Simulation summary

Within DFT-PBEsol, RbIn₂Ga₂P₂ in Immm, orthorhombic is found to have a mean atomic volume of 27.0 Å^3/atom.

Within DFT-r2SCAN, Cs₂CaSiO₄ in Pmn2₁, orthorhombic is found to have a mean atomic volume of 19.1 Å^3/atom.

Within DFT-r2SCAN, CaLa2S3F2 in I4/mmm is found to have a mean atomic volume of 20.5 Å^3/atom.

Sr₂PbMoO₆ in C2/m, monoclinic was studied in DFT-r2SCAN, where its mean atomic volume equals 15.0 Å^3/atom.

Within DFT-r2SCAN, K3TaS4 in I-43m is found to have a mean atomic volume of 29.2 Å^3/atom. Experiment gives K3TaS4 (Pnma) a volume of 29.71 Å³/atom (293 K, diffraction).

Within DFT-PBE, KZnSb in P6₃/mmc, hexagonal is found to have a mean atomic volume of 32.4 Å^3/atom. Experimentally, KZnSb (P63/mmc) has a volume of 31.24 Å³/atom (diffraction).

BaFe₄As₁₂ skutterudite was studied in DFT-r2SCAN, where its mean atomic volume equals 17.3 Å^3/atom.

Within DFT-r2SCAN, B2 cobalt aluminide in Pm3̄m, cubic is found to have a mean atomic volume of 11.3 Å^3/atom.